At the GFN1-xTB (tight binding) level, Ga3AlO6 (R3) (+2% biaxial strain in the (0001) plane, other dimensions held) shows a total energy per atom referenced to zero strain of 8.842 meV per atom and a direction-averaged in-plane stress σip (positive for tension) of 6.547 GPa. According to PBEsol+DMFT at 600 K with a fixed double counting, paramagnetic, CoPtO4 (Pmn21) (double counting: fixed, kelvin: 600) has a DMFT spectral gap in the paramagnetic state of 0.0 eV, a correlation-induced mass enhancement calculated with DMFT of 1.6, a linear specific-heat coefficient γ (DMFT, per f.u.) of 20.9 mJ/(mol K²), a maximum persistent local moment μ_loc (one Cartesian component, paramagnetic DMFT) of 0.5 Bohr magnetons and a highest DMFT-calculated instantaneous local moment along the quantization axis of 1.43 Bohr magnetons. In experiments on GeS2 (I-42d), the volume is 22.88 Å³/atom (diffraction). According to r²SCAN, GeS2 (No. 137) has an atomic volume of 23.3 Å³ per atom. At the GGA-PBE level, B2 AgSc shows a bulk modulus B of 81 GPa. According to r²SCAN, Pd5InSe (P4/mmm) has a minimum over directions of the r2SCAN phonon-limited resistivity ρ at room temperature of 26.28 μΩ-cm, a ratio of the largest to the smallest principal resistivity calculated with r2SCAN of 1.4, a phonon-limited resistivity at 77 K from the Ziman formula (r2SCAN) of 6.03 μΩ-cm, a temperature coefficient of the phonon-limited resistivity at room temperature in r2SCAN of 0.35 % per K, a τ_Drude(300 K) of 13.0 fs and an intraband plasma energy at the r2SCAN level of 3.40 eV. According to r²SCAN, the lanthanum platinum phosphide La2PtP2 (No. 194) has a net spin moment of 0.00 Bohr magnetons per atom. According to r²SCAN, the lithium platinum silicide Li2PtSi2 (No. 141) has a density of 6.09 g/cm3, a formation energy with respect to competing phases of 56 meV per atom, a cohesive energy Ec of 4.18 eV/atom and a total density of states (TDOS) at EF of 0.28 per eV per atom. According to PBE+D3, ordered Mg0.5Hg0.5S (No. 115) has a frequency of the lowest Γ-point optical mode (negative values denote imaginary frequencies) of 55.71 1/cm.